monoclinic sodium iron platinum oxide Na4FePtO6 (space group C2, monoclinic) by r²SCAN+U → vibrational Helmholtz free energy at 50 K 58 meV/atom, vibrational Helmholtz free energy at 100 K 57 meV/atom, vibrational Helmholtz free energy at 200 K 48 meV/atom, vibrational Helmholtz free energy at 298 K 31 meV/atom, vibrational Helmholtz free energy at 600 K -58 meV/atom, vibrational Helmholtz free energy at 1000 K -234 meV/atom
tetragonal CSi7 (space group I-42m, tetragonal) by r²SCAN (remark: without LO-TO splitting) → maximum zone-center phonon frequency (no LO-TO splitting) 692 cm^-1
trigonal silver cobalt chromium fluoride AgCoCrF6 (space group P-31c, trigonal) by r²SCAN+U → B0 57 GPa
tetragonal ScZrInGa intermetallic (space group P4mm, tetragonal) by GGA-PBEsol → ab-plane ρ × λ 10.43 10⁻¹⁶ Ω m², c-axis resistivity scaling figure of merit (ρ0λ) 42.24 10⁻¹⁶ Ω m², νH 0.277, vL (polycrystal) 4.828 km/s, aggregate shear-wave velocity VS 2.680 km/s, elastic-constant Debye temperature TD 329.3 K
YAgSe2 (space group R-3m) by SevenNet-0 (machine-learned potential) → Voigt–Reuss–Hill shear modulus 8.90 GPa, isotropic Young's modulus in the Voigt–Reuss–Hill (VRH) scheme 25.41 GPa, C11 93.70 GPa, C12 54.28 GPa, C13 43.67 GPa, C33 66.22 GPa
rock-salt ZnO (space group Fm-3m), (100) surface, ending in ZnO over ZnO by r²SCAN → mean in-plane tensile surface stress 4.1 N/m
HgBeSe2 (space group I-42d), (102) surface by r²SCAN → surface energy 0.32 J m-2
rhombohedral magnesium aluminum titanium oxide MgAl2TiO6 (space group R3, rhombohedral), Sc on the Mg site by r²SCAN with HSE06 band edges (remark: further charges may be stable) → PL FWHM (300 K, hole capture, initial charge 0) 0.67 eV
hexagonal BaPd2In intermetallic (space group P63/mmc, hexagonal) by r²SCAN → ε2 at 0.5 eV excluding the intraband (Drude) term 55, ε2 at 0.75 eV excluding the intraband (Drude) term 26, ε2 at 1 eV excluding the intraband (Drude) term 13, ε2 at 1.25 eV excluding the intraband (Drude) term 7.2, ε2 at 1.5 eV excluding the intraband (Drude) term 5.7, ε2 at 2 eV excluding the intraband (Drude) term 7.0
CaGdO2 (space group R-3m) by r²SCAN → ⟨V_Bader⟩(Ca) 11.7 Å3, ⟨V_Bader⟩(Gd) 16.6 Å3, ⟨V_Bader⟩(O) 14.1 Å3
NiNb4 (space group C2/m), on the lattice of WNb4 by r²SCAN → electronic DOS in a window of about ±0.2 eV centered on the Fermi energy 1.131 states/eV per atom
amorphous CoFeB alloy (atomic ratio Co:Fe:B = 41:38:21) by r²SCAN (remark: a learned potential made the glass) → density 7.838 g/cm³, average coordination number 12.24, average bond distance 2.436 Å, energy of formation ΔEf 0.004 eV atom⁻¹
monoclinic SiSSe (space group C2/m, monoclinic), P = 3 GPa by rVV10 → lowest zone-center optical phonon frequency (negative if imaginary) 91.02 cm^-1
monoclinic Cu2SiTe3 (space group Cc, monoclinic), antisite Si on the Cu sublattice, on the 4a site, fractional coordinates 0.01, 0.25, 0.5 by r²SCAN+rVV10 with HSE06 band edges → charge-state transition level (+1/0) referenced to the VBM 0.62 eV, charge-state transition level (+1/0) under the CBM 0.25 eV, charge-state transition level (0/−1) referenced to the VBM 0.69 eV, charge-state transition level (0/−1) under the CBM 0.18 eV
tetragonal uranium nitride chloride (space group P4/nmm, tetragonal) by GGA-PBEsol → average volume per atom 16.9 Å^3/atom; vs measured: volume = 17.97 Å³/atom (diffraction)
BaSrGe4Sb4 (space group P2/m) by r²SCAN → average volume per atom 29.6 Å^3/atom
tetragonal strontium telluride SrTe3 (space group P4/mmm, tetragonal) by r²SCAN+rVV10 → reflectivity at 450 nm 61 %, reflectivity at 550 nm 85 %, reflectivity at 633 nm 92 %, reflectivity at 650 nm 93 %
orthorhombic Ti3CoIr2 intermetallic (space group Cmmm, orthorhombic) by r²SCAN → plasma energy ħω_p 3.05 eV, rms band velocity at the Fermi level 3.46 ×10⁵ m/s, ρλ 19.9 ×10⁻¹⁶ Ω m², smallest principal plasma frequency 2.74 eV, max. plasma freq. 3.59 eV, ρλ product along the best axis 14.9 ×10⁻¹⁶ Ω m²
orthorhombic barium silver zirconium sulfide BaAg2ZrS4 (space group I222, orthorhombic) by r²SCAN+rVV10 → magnitude of the S quadrupole coupling constant 9.35 MHz, highest-frequency S NQR line 4.70 MHz
orthorhombic Sc2CoCuGa4 intermetallic (space group Amm2, orthorhombic) by r²SCAN → calculated bandgap energy 0.00 eV
tetragonal BaPt2In2 intermetallic (space group I4/mmm, tetragonal) by r²SCAN → density of states at the Fermi energy including spin-orbit interaction 0.39 per eV per atom
monoclinic ZrSbSe4 (space group C2/m, monoclinic) by r²SCAN+rVV10 → Zr–Se nearest-neighbor distance 2.70 Å, Sb–Se nearest-neighbor distance 2.75 Å
gamma-aluminium hydride by HSE → calculated minimum vertical gap between the valence and conduction bands 4.55 eV, calculated band gap with SOC 4.39 eV; vs measured: AlH3 (R-3c): optical gap = 3.72 eV (powder, UV-vis diffuse reflectance absorption edge)
tetragonal PdZn3 intermetallic (space group I4/mmm, tetragonal) by r²SCAN → ratio of the two largest principal plasma energies (smaller/larger) 1, solar absorption efficiency of a flat surface 31 %, visible light transmittance of a film 10 nm thick 25 %, −ε1/ε2 at 532 nm 0.41, reflectivity at 532 nm 60 %, variation of reflectance R with polarisation at 532 nm 3 points